Calculated properties

AgTeF6 (Fm-3m) (+2.4% biaxial strain in the (111) plane) was studied in PBEsol, where its lowest optical phonon at the zone centre (negative if imaginary) equals 39.75 cm⁻¹.
Within r2SCAN, Sc₅P₄O (I4) is found to have a resistivity times mean free path along worst axis of 34.1 ×10⁻¹⁶ Ω m².
Within PET-MAD-S 1.6 (machine-learned potential), SbSO (I4/mmm) (-1% uniaxial strain along [110]) is found to have a lowest optical phonon at the zone centre (negative if imaginary) of -58.53 cm⁻¹.
Within r2SCAN, MgAg₂GeTe₄ (I4̄2m) is found to have a density of 5.34 g/cm³, an energy above competing phases of 15 meV/atom and a cohesive energy of 2.87 eV/atom.
Within HSE06, NbNiSr₂O₆ (I4/m) is found to have a calculated band gap of 0.9 eV.
SnSrGeBr₆ (P4₂nm) was studied in r²SCAN+rVV10, where its energy above hull equals 66 meV/atom, its cohesive energy equals 3.25 eV/atom, its density equals 4.04 g/cm³ and its formation energy with spin-orbit coupling equals -1.200 eV/atom.
PuO(OH) (P21/m) was studied in r2SCAN, where its energy above hull equals 123 meV/atom, its cohesive energy equals 5.38 eV/atom, its density equals 9.24 g/cm³ and its formation energy with spin-orbit coupling equals -2.543 eV/atom.
CuS₂ (R3̄m) was studied in r2SCAN, where its mean Bader charge (Cu) equals 0.67 e and its mean Bader charge (S) equals -0.34 e.
Within r²SCAN+rVV10, Zn₂MgTe₃ (Cc) is found to have a bulk over shear modulus of 2.39, a longitudinal sound speed of 3.83 km/s, a transverse sound speed of 1.99 km/s, a mean sound speed of 2.22 km/s, a Debye temperature of 214 K and a minimum lattice thermal conductivity of 0.45 W/(m K).
an Er/6H-SiC(0001̄) Schottky contact was studied in r2SCAN, where its interface energy equals 0.91 J/m².
Sc4IrBi (P21/m) was studied in r2SCAN, where its resistivity times mean free path along worst axis equals 52.3 ×10⁻¹⁶ Ω m² and its spin polarisation of current equals 26 %.
MgBaPH (P6₃mc) was studied in HSE06, where its lowest optical phonon at the zone centre (negative if imaginary) equals 67.93 cm⁻¹.
Within rev-vdW-DF2+U, tin substituting for bismuth in MoBi₂O₆ (P4₂/mnm) (25% Sn) is found to have a net spin moment of the cell of 1 μB and a largest spin moment on one atom of 0.904 μB.
ScBaHO₂ (P3₂21) was studied in r²SCAN shifted to the HSE06 gap, where its refractive index at long wavelengths equals 2.02, its electronic permittivity equals 4.07, its refractive index at 589 nm equals 2.07, its birefringence at long wavelengths equals 0.036, its birefringence at 589 nm equals 0.041 and its Abbe number equals 30.
Within r2SCAN, SnCdO₃ (P2₁/m) (remark: doubtful) is found to have a hole mass (harmonic mean over directions) of 1.010 m_e.
Within r2SCAN, Ga₂CaS₄ (P2₁/c) is found to have a volume of 23 Å³ per atom. Experiment gives Ga2CaS4 (P21/c) a volume of 22.55 Å³/atom (270 K, diffraction).
Within r2SCAN, AgSiBO₄ (I4̄) is found to have a distance to the next valence band of 0.55 eV.
Within LDA, FeHf₄Si (P4/mcc) is found to have a density of states within about 0.4 eV of the Fermi level of 1.030 states/eV per atom.
Within r2SCAN, TiBi₂O₅ (C2/c) is found to have a nearest neighbours (Ti–O) of 1.81 Å and a nearest neighbours (Bi–O) of 2.17 Å.
Within r2SCAN, ScCuBaSe₃ (Cmcm) is found to have a formation energy of -1.7 eV per atom.
Within r2SCAN, a (001)-oriented AlFe₂B₂ MAB phase surface (outermost layer half a plane of Fe, subsurface AlB₂) is found to have a work function of 4.0 eV.
Na3Ca3GaP4 (P63mc) (at 600 K) was studied in r2SCAN, where its frequency below which heat is carried (50%) equals 45 cm-1 and its frequency below which heat is carried (90%) equals 159 cm-1.
Within PBEsol, LiPtTi₄ (P4/mmm) is found to have an elastic constant C33 of 70.21 GPa, an elastic constant C44 of 64.86 GPa, a Poisson's ratio (Hill average) of 0.272, a longitudinal speed of sound in a polycrystal of 4.387 km/s, a transverse speed of sound in a polycrystal of 2.456 km/s and an elastic Debye temperature of 321.0 K.
Within PBEsol, In₃LiRh₂Y₃ (P6̄2m) is found to have a formation energy of -0.7 eV per atom.